We ran PBE on gamma-CuBr in F-43m and found that its volume is 23.7 Å^3/atom. Experimentally, it has a volume of 23.03 Å³/atom (diffraction).
We ran r2SCAN+rVV10 on BiHg$_{2}$S$_{4}$Tl in P2/c, monoclinic and found that its formation energy from the elements is -0.32 eV per atom.
When Al$_{3}$NO$_{6}$S in R3m, rhombohedral is calculated with r²SCAN, the ρ is 3.31 g/cc, the energy above the convex hull of competing phases is 146 meV/atom and the atomization energy per atom is 5.61 eV per atom.
When a neutral S-on-Se antisite in NbS$_{2}$Se$_{2}$W in P-6m2, hexagonal (24-atom simulation cell, with respect to the elemental phases) is calculated with PBE (remark: doubtful: it includes the strain energy of another functional's geometry), the defect formation enthalpy ΔH$_{f}$ is -0.59 eV.
When AlNO$_{3}$Sc$_{2}$ in R3m, rhombohedral (start: HSE06) is calculated with derived from G0W0 from HSE06, the E$_{g}$(G0W0) − E$_{g}$(HSE06) is 0.87 eV.
When Ba$_{2}$S$_{3}$ in Ibam, orthorhombic is calculated with r2SCAN+rVV10 with independent particles and HSE06's gap, where absorption reaches 1 per μm, the photon energy at which the absorption coefficient reaches 1 μm⁻¹ is 3.27 eV.
We ran r2SCAN+rVV10 on Ba$_{2}$CuI$_{2}$Sb in R3m, rhombohedral and found that its net magnetic moment μ is 0.00 μB/atom.
When cubic perovskite barium stannate (under 20 GPa) is calculated with PBE, the volume is 13.1 Å^3/atom. Measurements on BaSnO3 (Pm-3m) at ambient pressure find a volume of 13.87 Å³/atom (diffraction).